* ZrNb2CrC4 (R3m): r2SCAN meta-GGA theoretical band gap 0.00 eV
* AlInAu (F-43m, No. 216), spin-orbit: if heavy: the Boltzmann equation for a metal (on r²SCAN's electron-phonon coupling, with PBEsol's spin-orbit correction) phonon-limited resistivity at 300 K 7.75 μΩ cm, phonon-limited resistivity at 300 K along the best direction in r2SCAN, with any correction for spin-orbit coupling 7.75 μΩ cm, ratio of the highest to the lowest resistivity by direction in r2SCAN, with any correction for spin-orbit coupling 1.00, mean free path of electrons at 300 K in r2SCAN, with any correction for spin-orbit coupling 15.8 nm, Drude lifetime of the electrons at 300 K in r2SCAN, with any correction for spin-orbit coupling 11.9 fs, resistivity at 300 K of a square wire 8 nm wide in r2SCAN, with any correction for spin-orbit coupling 18.8 μΩ cm
* CaMg2In5 (I4/mmm): r2SCAN meta-GGA elastic constant (C11) 72.0 GPa, elastic constant (C12) 27.9 GPa, elastic constant (C13) 33.5 GPa, elastic constant (C33) 64.1 GPa, elastic constant (C44) 23.1 GPa, elastic constant (C66) 24.8 GPa
* SnGeSi4 (P3m1, No. 156): LAK theoretical band gap 0.72 eV
* Co17La2 (R-3m, No. 166): DFT (PBEsol) density 8.912 g/cm³, mean distance to the nearest neighbour 2.418 Å, lattice constant a 8.288 Å, lattice constant c 12.03 Å, mean distance from the Co site to its first shell of neighbours 2.476 Å
* Sb4Se3Te3, neutral vacancy on the Sb sublattice (V_Sb) (site 1 of 4) in a sheet, 20-atom host supercell: r2SCAN meta-GGA (remark: doubtful) work function 4.55 eV
* Mo3VSe8 (P-6m2, No. 187): r²SCAN + SOC orbital moments (spins along c, V) -0.008 μB
* Y2BaK7B15O30 (R32, No. 155), substitutional Be impurity at the B site (Be_B), defect on 9d at 0.75, 0, 0, under the growth conditions where it forms most easily: r²SCAN with HSE06 band edges (remark: further charges may be stable) formation energy with Fermi level at valence band top (charge 0) 1.26 eV, formation energy with Fermi level at valence band top (charge -1) 3.69 eV
* CaAgRhF6 (P42nm): r2SCAN meta-GGA strongest Raman line 528 cm-1, strongest Raman line percent of area 40, strongest Raman line efficiency 880 ×10⁻⁹ per cm per sr, total Raman efficiency 2200 ×10⁻⁹ per cm per sr, mean electronic permittivity 2.87
* tetragonal SnSrO3: GW (G₀W₀@r²SCAN) theoretical band gap 4.05 eV; vs lab value: SnSrO3 (Pnma): band gap = 4.1 eV
* Th2N2Se (P-3m1), -1% uniaxial strain along [1-100]: PBEsol+SOC volume 19.6 Å³/atom
* SnCuYSeS2 (Cmcm, No. 63), CB electrons: HSE06 + SOC Seebeck coefficient at 300 K (doping 1e+18 per cm³) -554 μV/K, Seebeck coefficient at 300 K (doping 1e+19 per cm³) -357 μV/K, Seebeck coefficient at 300 K (doping 1e+20 per cm³) -170 μV/K, Seebeck coefficient at 300 K (doping 1e+21 per cm³) -32 μV/K
* Sc4Y3LaO12 (Pm, No. 6): r2SCAN meta-GGA (remark: signs depend on the cell's orientation) Pockels coefficient (r11) -0.28 pm/V, Pockels coefficient (r51) -0.18 pm/V, Pockels coefficient (r53) 0.13 pm/V, Pockels coefficient (r31) 0.09 pm/V
* GaTi3Hf3Sb2 (P-62m, No. 189): r2SCAN meta-GGA mean interband ε2 from 800 to 2500 nm 39
* FeCeCaN3 (P21/m, No. 11): r2SCAN meta-GGA energy above hull 97 meV/atom, cohesive energy 5.16 eV/atom, density 4.98 g/cm³
* Mn9Mo2Hf (Cm, No. 8): r2SCAN meta-GGA states at the Fermi level per eV per atom of its element (Hf 5d) 0.56, states at the Fermi level per eV per atom of its element (Mo 4d) 0.96, states at the Fermi level per eV per atom of its element (Mn 3d) 0.56